According to lab measurements, Be2SiO4 (phenakite, R-3, hexagonal axes, Z = 18) has a unit-cell volume of 1116 Å³. In the laboratory, Li3AuO3 (P42/mnm, Z = 4, diffraction) shows a unit-cell volume of 296.8 Å³. In the laboratory, Tl (A2, Im-3m, 2 atoms per cell, phase stable above 230 C) shows a unit-cell volume of 58.01 Å³. According to lab measurements, YbRh2Si2 (I4/mmm, 10 atoms per cell) has a unit-cell volume of 158.3 Å³. According to lab measurements, Li3AlSiO5 (Pna21, 40 atoms per cell, 296 K, diffraction) has a unit-cell volume of 396.4 Å³. According to lab measurements, Cs2UBr4O2 (P21/c, Z = 2, 100 K, diffraction) has a unit-cell volume of 594.5 Å³. In the laboratory, KMoP2O8 (P21/c, Z = 4, diffraction) shows a unit-cell volume of 684.6 Å³. In the laboratory, NaInS2 (R-3m, hexagonal axes, Z = 3, powder, X-ray diffraction) shows a unit-cell volume of 249.1 Å³. In the laboratory, UCr2Si2 (I4/mmm, 10 atoms per cell, diffraction) shows a unit-cell volume of 160.9 Å³. In the laboratory, CuSmO2 (delafossite, R-3m, hexagonal axes, 12 atoms per cell) shows a unit-cell volume of 198.4 Å³. According to lab measurements, RbCaH3 (cubic perovskite, Pm-3m, Z = 1, 298 K, XRD) has a unit-cell volume of 94.01 Å³. In the laboratory, C2H8O3N2 (Pna21, Z = 4, 173 K, diffraction) shows a unit-cell volume of 556.2 Å³.